DFT results

Crystal	Space group	Case	lab value	Theory	Remark	Result
ZnFe(CO3)2	P-1	at 600 K	-	r2SCAN+U	-	frequency ω at which the normalized cumulative κ_L of 100 nm grains reaches 50% 103 cm⁻¹; frequency ω at which the normalized cumulative κ_L of 100 nm grains reaches 90% 302 cm⁻¹
BiCa4NTe	Cmcm	-	-	r2SCAN+rVV10	-	mean atomic volume 26.2 Å³/atom
CuO6Sc3	P-1	-	-	PBEsol	-	mean atomic volume 10.7 Å³/atom
calcite-type InBO3	R-3c	-	volume 10.36 Å³/atom (296 K, diffraction)	r2SCAN+rVV10	-	mean atomic volume 10.4 Å³/atom
Ge5Pb2Si5	P-1	2/2 SL	-	HSE06	-	calculated band-gap energy 0.22 eV
C18H16N2O4	P-1	-	-	r2SCAN+rVV10	-	average Bader charge of C 0.29 e; average Bader charge of H 0.16 e; average Bader charge of O -1.25 e; average Bader charge of N -1.34 e
Fe3Se4	C2/m	uniaxial [100] strain of -3%, laterally clamped	-	PBEsol	-	average nearest-neighbour interatomic distance 2.327 angstrom; smallest first-neighbour distance of iron 2.302 angstrom; longest Fe bond length in the first coordination shell 2.998 angstrom
Hg4Mg2STe5	P3m1	-	-	r2SCAN	without LO-TO splitting	highest phonon wavenumber at q = 0 (without LO–TO splitting) 358 cm⁻¹
AlO6Y3	Cmc21	Mg substitutional on Y, at (0.19, 0.39, 0.04) on the 8b Wyckoff position	-	r2SCAN with HSE06 band edges	-	photoluminescence linewidth at 300 K for recombination of a conduction-band electron with the defect in charge state 0 0.76 eV
C30H34Co2N4O8	P-1	-	-	r2SCAN+rVV10	-	separation of the two highest valence bands in the VBM spin channel 0.08 eV; magnitude of the VBM offset between spin channels 0.27 eV
AgO4RbS	P31c	-	-	r2SCAN	-	distance between the nearest sulfur and oxygen atoms 1.48 angstrom; distance between the nearest silver and oxygen atoms 2.30 angstrom; distance between the nearest rubidium and oxygen atoms 2.95 angstrom
Co4Pd3	I4/mmm	-	-	PBEsol	-	current-weighted electron mean free path at 300 K 47 nm; net majority-spin polarisation of the electric current 89 %